DFT results

[r2SCAN+U] Ag1 Cl6 Mn1 Rh1 [P-31c]: energy above the convex hull = 11 meV per atom, theoretical density = 3.93 g/cm3
[DFT-r2SCAN] C1 Mn4 N1 [Fdd2]: magnetic moment = 1.7 μB per atom
[DFT-r2SCAN] Ba2Ag6InAl [C2/m]: unscreened intraband plasma energy = 3.20 eV, minimum unscreened plasma energy over polarizations = 3.14 eV, lowest plasmon energy = 7.89 eV, −ε′/ε″ (633 nm) = 0.73, αs (opaque sample) = 35 %, T_lum (film thickness 10 nm) = 37 %
[DFT-r2SCAN] ZrAgAuZn [F-43m]: Zr 4d orbital occupancy per atom = 3.5, DOS-weighted average of E − EF over occupied Zr 4d states = -2.39 eV, Ag 4d orbital occupancy per atom = 9.8, DOS-weighted average of E − EF over occupied Ag 4d states = -5.36 eV, Au 5d orbital occupancy per atom = 9.6, DOS-weighted average of E − EF over occupied Au 5d states = -5.18 eV
[DFT-HSE06] Cd2 Cu1 Ga1 Te4 [I-42m], (1 1 0) surface plane, outermost layer CuGaTe2, subsurface Cd2Te2, from the bulk band edges: surface electron affinity χ = 4.1 eV
[HSE06+BSE] Ga2AsSb [P21], (100) surface, 3.8 Å film: binding energy of the lowest zero-momentum exciton = 0.384 eV, lowest optically allowed excitonic transition energy = 0.906 eV
[PET-OMat-S (machine-learned potential)] aluminum nitride (AlN) [F-43m], -1.5% equibiaxial strain in (001): mean atomic volume = 10 Å³/atom [lab value: unstrained AlN (P63mc): volume = 10.43 Å³/atom (diffraction)]
[r2SCAN+rVV10 shifted to the HSE06 gap] Rb2LiYAt6 [Fm-3m]: n∞ = 2.07, electronic part of the relative permittivity (εel) = 4.29, real part of the complex refractive index at 589 nm = 2.18, νd = 12, absorption threshold for vertical transitions at α = 1 μm⁻¹ = 3.52 eV, calculated blueshift of the absorption onset from the bandgap = 0.14 eV
[DFT-HSE06] weberite-type La3TaO7 [Cmcm], -3% uniaxial strain along [010], other dimensions held: calculated bandgap = 4.9 eV [lab value: unstrained La3TaO7 (orthorhombic weberite, Cmcm): band gap = 4.6 eV]
[GFN1-xTB (tight binding)] 2H-tungsten diselenide [P63/mmc]: lowest optical phonon frequency at Γ (imaginary shown as negative) = 23.78 1/cm
[DFT-r2SCAN] CsAg2GaF6 [R-3]: electric field gradient Vzz at Ga = -0.25 ×10²¹ V/m², Ga quadrupolar asymmetry parameter ηQ = 0.00, abs(CQ) for Ga = 1.03 MHz, highest NQR transition frequency for Ga = 0.517 MHz, electric field gradient Vzz at F = 9.26 ×10²¹ V/m², F quadrupolar asymmetry parameter ηQ = 0.24
[DFT-r2SCAN] Y5TeS4 [C2/m]: Y 4d projected DOS at the Fermi level (states/eV per Y atom) = 0.75, Te 5s projected DOS at the Fermi level (states/eV per Te atom) = 0.009, Te 5p projected DOS at the Fermi level (states/eV per Te atom) = 0.086, S 3p projected DOS at the Fermi level (states/eV per S atom) = 0.073
[r2SCAN with spin–orbit coupling] TlF3 [Pnma], holes (remark: The holes are so heavy that they may hop rather than move in bands, which the calculation assumes): peak thermoelectric power factor per relaxation time at 300 K = 18 ×10¹⁰ W/(m K² s), peak thermoelectric power factor per relaxation time at 600 K = 16 ×10¹⁰ W/(m K² s), peak thermoelectric power factor per relaxation time at 900 K = 14 ×10¹⁰ W/(m K² s)
[DFT-r2SCAN] C1 N1 Nb2 Ta2 [P-3m1], at the lattice parameters of Ta2Mo2CN: ρ(300 K) = 17 uOhm cm
[DFT-r2SCAN] K2HgZn3F12 [C2/m]: Hg 5d projected DOS at the Fermi level (states/eV per Hg atom) = 0.27, Zn 3d projected DOS at the Fermi level (states/eV per Zn atom) = 0.41, F 2p projected DOS at the Fermi level (states/eV per F atom) = 0.24
[r2SCAN+U+rVV10] YBiCo2Se5 [P21/m]: largest site-resolved magnetic moment = 2.53 μB, spontaneous magnetization = 0.00 T, energy of the lowest non-ferromagnetic order relative to the ferromagnetic state = -42 meV per magnetic atom